Simulation summary

Sr2CdBi2 (Cmc21)
functional: WC
V/N: 33.7 Å3/atom

Fe5Ta4Ti (P4/mmm, no. 123), -2.4% biaxial strain in the (001) plane
functional: DFT (PBEsol)
V/N: 13.3 Å3/atom

OsCs3O5 (Cmcm, no. 63)
functional: r2SCAN meta-GGA
V/N: 21.6 Å3/atom

Ni2Co2Fe3Mn (Amm2, no. 38), at 20 GPa
functional: DFT (PBEsol)
V/N: 9.8 Å3/atom

Rh3CuSr2O8 (Cm, no. 8)
functional: r2SCAN+U
V/N: 13.6 Å3/atom

InCuSc2 (P4/mmm, no. 123)
functional: DFT (PBEsol)
V/N: 19.1 Å3/atom

Zn(BF4)2 (zinc tetrafluoroborate) (C2/c, no. 15)
functional: r2SCAN+rVV10
V/N: 11.4 Å3/atom

SrPd5Sb3 (Cmcm)
functional: r2SCAN meta-GGA
V/N: 21.3 Å3/atom

Pd2Si (palladium silicide) (P-62m, no. 189)
functional: vdW-DF3-opt2
V/N: 14.2 Å3/atom
observed: volume 13.94 Å³/atom (diffraction)

NbTe4 (niobium tetratelluride) (P4/mcc, no. 124)
functional: r2SCAN+SOC
V/N: 30.3 Å3/atom
observed: volume 28.88 Å³/atom (diffraction)

Nb4Si (P4bm, no. 100)
functional: r2SCAN meta-GGA
V/N: 17.1 Å3/atom

Ar (argon) (R-3m, no. 166)
functional: r2SCAN+D3(BJ)
remark: doubtful: two programs disagree under rVV10
V/N: 37.1 Å3/atom

CaMg2Cu (Cmcm)
functional: r2SCAN meta-GGA
V/N: 22.9 Å3/atom

Cu2BaO2 (I4_1/amd, no. 141), +3% biaxial strain in the (110) plane
functional: DFT (PBEsol)
V/N: 16.4 Å3/atom
observed: unstrained Cu2BaO2 (I41/amd): volume 16.48 Å³/atom (diffraction)

PdIr4 (I4/m, no. 87)
functional: PET-OMat-S (machine-learned potential)
V/N: 14.6 Å3/atom

NbHfSi2C4 (P3m1, no. 156)
functional: WC
V/N: 12.7 Å3/atom